First-principles data

We ran PET-OMAD-S (machine-learned potential) on MoSiC2 (P63mc) and found that its average volume per atom is 11.4 Å^3/atom.
We ran PET-OMAD-S (machine-learned potential) on antiperovskite Ni3InN and found that its average volume per atom is 11.2 Å^3/atom.
As measured, RbHoS2 (R-3m) has a volume of 26.87 Å³/atom (293 K, diffraction). When RbHoS2 (R-3m) is calculated with r²SCAN+rVV10, the average volume per atom is 26.6 Å^3/atom.
We ran DFT (r2SCAN) on ordered Ba0.5Sr0.5TeS3 (No. 146) and found that its average volume per atom is 30.4 Å^3/atom.
We ran r²SCAN+rVV10 on CdBrCl (I4/m) and found that its average volume per atom is 29.8 Å^3/atom.
In experiments on Pb3O2Br2 (Pnma), the volume is 25.20 Å³/atom (diffraction). We ran r²SCAN+rVV10 on Pb3O2Br2 (No. 62) and found that its average volume per atom is 25.1 Å^3/atom.
We ran Stillinger-Weber (force field) on CdZn2S3 (P3m1) and found that its average volume per atom is 21.4 Å^3/atom.
When Cs3CuI2F3 (No. 2) is calculated with DFT (r2SCAN), the average volume per atom is 34.8 Å^3/atom.
Measurements on NaCl (Fm-3m) find a volume of 22.42 Å³/atom (295 K, diffraction). We ran DFT (PBE) on rock-salt NaCl (No. 225) and found that its average volume per atom is 23.2 Å^3/atom.
Experiment gives LaScO3 (Pnma) a volume of 13.31 Å³/atom (diffraction). We ran DFT-LDA on LaScO3 (No. 187) and found that its average volume per atom is 17.8 Å^3/atom.
We ran r²SCAN+rVV10 on WTe2 (No. 160) and found that its average volume per atom is 25.9 Å^3/atom.
When RbMnCl3 (No. 221) is calculated with r²SCAN+U, the average volume per atom is 26.1 Å^3/atom.
As measured, TaN (P-62m) has a volume of 11.34 Å³/atom (diffraction). When epsilon-TaN (No. 189) is calculated with MACE-MPA-0 (machine-learned potential), the average volume per atom is 11.2 Å^3/atom.
We ran r²SCAN+rVV10 on AcBiO3 (No. 129) and found that its average volume per atom is 17.6 Å^3/atom.
When Co9Se8 (No. 1) is calculated with DFT (r2SCAN), the average volume per atom is 19.2 Å^3/atom.
Measurements on TlFe3(SO4)2(OH)6 (R32) find a volume of 10.48 Å³/atom (183 K, diffraction). We ran DFT (r2SCAN) on TlFe3(SO4)2(OH)6 (No. 166) and found that its average volume per atom is 10.6 Å^3/atom.
We ran DFT (r2SCAN) on Th2Mn3Os (P63/mmc) and found that its average volume per atom is 19.4 Å^3/atom.
In the lab, YAs (Fm-3m) shows a volume of 24.21 Å³/atom (diffraction). We ran DFT (PBEsol) on rock-salt YAs (Fm-3m) and found that its average volume per atom is 23.8 Å^3/atom.
When Na3CrO3N (Pmn21) is calculated with DFT (PBE), the average volume per atom is 15.4 Å^3/atom.
We ran r²SCAN+rVV10 on Na2CdSe2 (P-4m2) and found that its average volume per atom is 26.4 Å^3/atom.
We ran PET-OMat-S (machine-learned potential) on Li2CuSb (F-43m) (-1% uniaxial strain along [111]) and found that its average volume per atom is 15.8 Å^3/atom.
As measured, unstrained MgAl2O4 (Fd-3m) has a volume of 9.42 Å³/atom (diffraction). We ran rigid-ion Morse (force field) on MgAl2O4 spinel (-1.5% isotropic strain within the (001) plane) and found that its average volume per atom is 9.3 Å^3/atom.
Experiment gives KZnPO4 (Pna21) a volume of 15.30 Å³/atom (diffraction). When KZnPO4 (P63) is calculated with DFT (r2SCAN), the average volume per atom is 14.6 Å^3/atom.
When AlB2-type NbB2 (P6/mmm) (at 6 GPa) is calculated with DFT-LDA, the average volume per atom is 8.7 Å^3/atom.